With r²SCAN, we obtain for ZnAl5 (space group Cmmm) an incompressibility of 91 GPa.
Calculations on CaMoN2 (space group P63/mmc) with r²SCAN yield a ⟨q_Bader⟩(Ca) of 1.39 e, a ⟨q_Bader⟩(Mo) of 1.70 e and a ⟨q_Bader⟩(N) of -1.54 e.
Calculations on a strontium vacancy in Sr3ZnPdO6 (space group R-3c) with r2SCAN with HSE06 band edges yield a photoluminescence linewidth at 300 K for recombination of a conduction-band electron with the defect in charge state -1 of 0.52 eV.
Calculations on a V2Ga5/silicon (111) Schottky junction with r2SCAN with HSE06 band edges (remark: this method failed its lab check) yield an n-type Schottky barrier of 0.54 eV and a p-type Schottky barrier of 0.58 eV.
With HSE06 with spin–orbit coupling, we obtain for AlAs0.9375P0.0625/In0.75Ga0.25P, (001) orientation, at the in-plane lattice constant of In0.75Ga0.25P a conduction band offset Ec(In0.75Ga0.25P) − Ec(AlAs0.9375P0.0625) of -0.208 eV, a valence band offset Ev(AlAs0.9375P0.0625) − Ev(In0.75Ga0.25P) of -0.019 eV, a calculated bandgap of AlAs0.9375P0.0625 of 1.795 eV and a calculated bandgap of In0.75Ga0.25P of 1.567 eV.
Calculations on V12FeGe3 (space group Pmmm) with r²SCAN yield an average atomic basin volume of vanadium from Bader analysis of 11.6 Å^3, an average atomic basin volume of iron from Bader analysis of 16.0 Å^3 and an average atomic basin volume of germanium from Bader analysis of 18.1 Å^3.
Calculations on silicon-site germanium in amorphous HfSiO4 (average over sites) with HSE06 (remark: this method missed its lab check; a learned potential made the glass; often inside a band) yield a vertical (Franck–Condon) -1 → -2 transition level above the VBM of 5.71 eV and a vertical CTL (-1 → -2) depth from the CBM of 0.23 eV.
With r2SCAN+U+rVV10, we obtain for InVCl4 (space group C2/c) a V local moment of 1.77 μ_B.
Calculations on Ge3S2Se4 (space group P-3m1) with rVV10 yield a frequency of the lowest Γ-point optical mode (negative values denote imaginary frequencies) of 19.75 cm^-1.
With r²SCAN, we obtain for MnFeAl(21-30) surface (space group P63/mmc) (remark: perhaps lowered by a distortion) a surface energy σ of 2.05 J m⁻².
With r²SCAN, we obtain for potassium tetratitanate (K2Ti4O9) (space group C2/m) an elastic constant C46 of -7.9 GPa.
With r2SCAN+rVV10, we obtain for Y8AuGe3Te4 (space group R-3m) an ε′(633 nm) of 6.5 and an absorptive part ε2 of the complex permittivity for 633 nm light of 10.
With r²SCAN, we obtain for BaAg3Ga (space group Imma) a reflection dip wavelength λ_dip of 700 nm and a reflectivity at the bottom of the spectral dip of 57 %.
Calculations on cubic calcium metagermanate perovskite (space group Pm-3m) with AFQMC yield an incompressibility of 208 GPa. In the lab, CaGeO3 (Pnma) shows a bulk modulus of 194.6 GPa (ultrasonic interferometry with synchrotron X-rays).
With HSE06, we obtain for MgCd2Te3 (space group Cmc21) a total magnetic moment per atom of 0.00 Bohr magnetons per atom.
With r²SCAN, we obtain for InRuF6 (space group R-3) an E_hull of 28 meV/atom, a crystal binding energy relative to isolated atoms of 4.05 eV per atom and a density ρ of 5.10 g/cm^3.